Calculated properties

Formula	Space group	System	Functional	Remark	Result	measured
Ca2MgS3	#71	-	HSE06	-	clamped-ion dielectric permittivity ε(∞) 4.66; index of refraction (n) 2.16; birefringence magnitude 0.002; reflectivity below the band gap 0.134; electronic dipole polarizability 16.8 Å³ per formula unit	-
barium dodecahydro-closo-dodecaborate	#159	-	HSE06	-	clamped-ion dielectric permittivity ε(∞) 2.78; index of refraction (n) 1.67; birefringence magnitude 0.007; reflectivity below the band gap 0.063; electronic dipole polarizability 24.1 Å³ per formula unit	-
AsMgPSn	#9	-	r2SCAN and r2SCAN+rVV10	-	clamped-ion dielectric permittivity ε(∞) 8.82; ionic part of the relative permittivity 2.45; index of refraction (n) 2.97; birefringence magnitude 0.113; reflectivity below the band gap 0.246; electronic dipole polarizability 18.0 Å³ per formula unit	-
BGaMg2O5	#55	-	r²SCAN	-	clamped-ion dielectric permittivity ε(∞) 3.12; ionic part of the relative permittivity 5.93; index of refraction (n) 1.77; birefringence magnitude 0.012; reflectivity below the band gap 0.077; electronic dipole polarizability 8.29 Å³ per formula unit	-
AgGeS3Sc	#63	-	HSE06	-	clamped-ion dielectric permittivity ε(∞) 8.86; index of refraction (n) 2.98; birefringence magnitude 0.192; reflectivity below the band gap 0.247; electronic dipole polarizability 21.9 Å³ per formula unit	-
potassium zirconate	#62	-	HSE06	-	clamped-ion dielectric permittivity ε(∞) 2.82; index of refraction (n) 1.68; birefringence magnitude 0.111; reflectivity below the band gap 0.064; electronic dipole polarizability 9.65 Å³ per formula unit	-
Sr2Zn2As3	C2/m	-	r²SCAN	-	clamped-ion dielectric permittivity ε(∞) 11.1; ionic part of the relative permittivity 7.53; index of refraction (n) 3.34; birefringence magnitude 0.241; reflectivity below the band gap 0.290; electronic dipole polarizability 30.9 Å³ per formula unit	-
Ba3S4Sr	#65	-	r2SCAN and r2SCAN+rVV10	-	clamped-ion dielectric permittivity ε(∞) 4.40; ionic part of the relative permittivity 7.93; index of refraction (n) 2.10; birefringence magnitude 0.001; reflectivity below the band gap 0.126; electronic dipole polarizability 31.7 Å³ per formula unit	-
O6Sr2TeZn	#12	-	r²SCAN	-	clamped-ion dielectric permittivity ε(∞) 3.92; ionic part of the relative permittivity 12.9; index of refraction (n) 1.98; birefringence magnitude 0.013; reflectivity below the band gap 0.108; electronic dipole polarizability 14.8 Å³ per formula unit	-
LiO2Sm	#14	-	HSE06	-	clamped-ion dielectric permittivity ε(∞) 3.84; index of refraction (n) 1.96; birefringence magnitude 0.020; reflectivity below the band gap 0.105; electronic dipole polarizability 5.48 Å³ per formula unit	-
pyrochlore bismuth pyrostannate	-	-	r²SCAN	has imaginary modes	clamped-ion dielectric permittivity ε(∞) 5.40; index of refraction (n) 2.32; birefringence magnitude 0.000; reflectivity below the band gap 0.159; electronic dipole polarizability 21.3 Å³ per formula unit; frequency of the highest polar LO mode 648 cm-1	-
Ni11O13Zn2	#71	-	HSE06	-	clamped-ion dielectric permittivity ε(∞) 4.98; index of refraction (n) 2.23; birefringence magnitude 0.009; reflectivity below the band gap 0.145; electronic dipole polarizability 32.7 Å³ per formula unit	-
Sr2SiO3Cl2	I4/m	-	r²SCAN	-	clamped-ion dielectric permittivity ε(∞) 2.86; ionic part of the relative permittivity 5.77; index of refraction (n) 1.69; birefringence magnitude 0.025; reflectivity below the band gap 0.066; electronic dipole polarizability 13.7 Å³ per formula unit	-
AgScTe2	#164	-	r2SCAN and r2SCAN+rVV10	-	clamped-ion dielectric permittivity ε(∞) 14.1; ionic part of the relative permittivity 11.3; index of refraction (n) 3.75; birefringence magnitude 0.127; reflectivity below the band gap 0.336; electronic dipole polarizability 20.2 Å³ per formula unit	-
ClCsFe3K2O14P4	#2	-	HSE06	-	clamped-ion dielectric permittivity ε(∞) 2.63; index of refraction (n) 1.62; birefringence magnitude 0.052; reflectivity below the band gap 0.056; electronic dipole polarizability 31.5 Å³ per formula unit	-
In2O7Zn4	#194	-	HSE06	-	clamped-ion dielectric permittivity ε(∞) 3.88; index of refraction (n) 1.97; birefringence magnitude 0.022; reflectivity below the band gap 0.107; electronic dipole polarizability 19.2 Å³ per formula unit	-
La3N3O2Si	#42	-	r²SCAN	-	clamped-ion dielectric permittivity ε(∞) 6.33; ionic part of the relative permittivity 50.6; index of refraction (n) 2.52; birefringence magnitude 0.034; reflectivity below the band gap 0.186; electronic dipole polarizability 19.7 Å³ per formula unit	-
AgAlCr4S8	#216	-	r2SCAN and PBEsol+U	-	clamped-ion dielectric permittivity ε(∞) 9.75; ionic part of the relative permittivity 2.40; index of refraction (n) 3.12; birefringence magnitude 0.000; reflectivity below the band gap 0.265; electronic dipole polarizability 45.6 Å³ per formula unit	-
bixbyite dysprosia	-	-	HSE06	-	clamped-ion dielectric permittivity ε(∞) 3.59; index of refraction (n) 1.90; birefringence magnitude 0.000; reflectivity below the band gap 0.096; electronic dipole polarizability 8.23 Å³ per formula unit	refractive index 1.9757 (cubic, single crystal, at 589 nm, 298 K); Dy2O3 (Ia-3): electronic permittivity 3.42 (optical region, evaporated thin film)
K2PbCu(NO2)6	Fmmm	-	r2SCAN and HSE06	-	clamped-ion dielectric permittivity ε(∞) 2.90; ionic part of the relative permittivity 7.66; index of refraction (n) 1.70; birefringence magnitude 0.097; reflectivity below the band gap 0.068; electronic dipole polarizability 27.9 Å³ per formula unit	K2PbCu(NO2)6 (Fm-3): refractive index 1.8 (at 589 nm)
CuNaO	#139	-	HSE06	-	clamped-ion dielectric permittivity ε(∞) 3.67; index of refraction (n) 1.92; birefringence magnitude 0.154; reflectivity below the band gap 0.099; electronic dipole polarizability 5.02 Å³ per formula unit	-
Ge2O6Ti	#15	-	r2SCANh	-	clamped-ion dielectric permittivity ε(∞) 3.53; frequency of the lowest-lying optic mode at the zone centre 65 cm-1; wavenumber of the highest vibrational mode at the Brillouin zone center with TO–LO splitting 1018 cm-1	-
orthorhombic yttrium orthoaluminate	-	on the r2SCAN+D4 structure	r²SCAN	-	clamped-ion dielectric permittivity ε(∞) 3.84	electronic permittivity 3.625 (orthorhombic distorted perovskite (Pbnm), single crystal, along b, 300 K, spectroscopic ellipsometry)
Y3BiO3	C2/m	-	r²SCAN	-	clamped-ion dielectric permittivity ε(∞) 8.96; ionic part of the relative permittivity 17.2; index of refraction (n) 2.99; birefringence magnitude 0.962; reflectivity below the band gap 0.249; electronic dipole polarizability 22.9 Å³ per formula unit	-